How well do first-principles methods describe siderite (FeCO3) (R-3c)?

C44. Calculations give 43.5 GPa with HSEsol, 42.8 GPa with PBEsol, 41.9 GPa with LAK, 42.1 GPa with revTPSS, 35.8 GPa with HSE06, 32.5 GPa with PBE, 43.8 GPa with AM05, 36.4 GPa with PBE0, 54.9 GPa with LDA, 29.1 GPa with BEEF-vdW, 42.5 GPa with r2SCAN+D4, 39.7 GPa with r²SCAN, 41.9 GPa with r2SCAN0 and 41 GPa with r2SCANh. Measurements give 41 GPa (by Brillouin spectroscopy).

Formation energy. Calculations give -1.475 eV/atom with r2SCAN+D4, -1.214 eV/atom with PBEsol, -1.222 eV/atom with BEEF-vdW, with its ensemble's spread, -1.343 eV/atom with optB88-vdW, -1.565 eV/atom with HSE06, -1.301 eV/atom with vdW-DF3-opt2, -1.223 eV/atom with BEEF-vdW, -1.403 eV/atom with PET-OMATPES (a learned potential that was trained on r2SCAN), at its own relaxed structure and not DFT's, -1.436 eV/atom with r²SCAN, -1.219 eV/atom with BLYP, -1.477 eV/atom with r2SCAN+rVV10, -1.365 eV/atom with LDA, -1.17 eV/atom with PBE and -1.572 eV/atom with PBE0. Experiment gives -747.68 kJ/mol, or -1.5498 eV/atom (formation enthalpy, siderite, 298 K).